DFT results

Compound, Space group, System, Theory, Remark, Result, measured
LiCuIn2Se4, I-42m, -, HSE, -, calculated energy band gap 1.36 eV, "LiCuIn2Se4 (alloy, I-42d): band gap 1.5 eV"
V12FeGe3, Pmmm, -, r²SCAN, -, V_zz at the Fe nucleus 0.21 ×10²¹ V/m²; EFG asymmetry (Fe) 0.70, -
germanium monosulfide (100) grown on platinum tetrafluoride (110), -, -, r2SCAN+rVV10, -, separation work 0.93 J/m²; shortest nearest-neighbour distance across the interface 1.91 Å; interface dipole potential step ΔV -4.15 eV, -
ZnSn3, I4/mmm, -, r²SCAN, doubtful, density of states within about 0.2 eV of the Fermi energy 0.453 states/eV per atom; ⟨v_F⟩ 12.10 10⁵ m/s, -
Bi12SnO20, I23, -, r²SCAN, -, Bi root mean square displacement (1D RMSD) at 298 K 0.094 Å; Sn root mean square displacement (1D RMSD) at 298 K 0.085 Å; O root mean square displacement (1D RMSD) at 298 K 0.110 Å, -
Tl2NdSmSe4, P2/m, -, r2SCAN+rVV10, -, minimum samarium–selenium bond distance d_min 2.93 Å; minimum neodymium–selenium bond distance d_min 2.96 Å; minimum thallium–selenium bond distance d_min 3.29 Å, -
Ti2Pd2GaBi, I-42d, -, r²SCAN, -, vibrational free energy at 50 K 30 meV atom⁻¹; vibrational free energy at 100 K 26 meV atom⁻¹; vibrational free energy at 200 K 7 meV atom⁻¹; vibrational free energy at 298 K -23 meV atom⁻¹; vibrational free energy at 600 K -157 meV atom⁻¹; vibrational free energy at 1000 K -395 meV atom⁻¹, -
BaRh2Ge2, I4/mmm, holes, HSE06 with spin–orbit coupling, -, peak τ-scaled power factor σS²/τ at 300 K 0.093 ×10¹⁰ W/(m K² s); peak τ-scaled power factor σS²/τ at 600 K 0.28 ×10¹⁰ W/(m K² s); peak τ-scaled power factor σS²/τ at 900 K 0.45 ×10¹⁰ W/(m K² s), -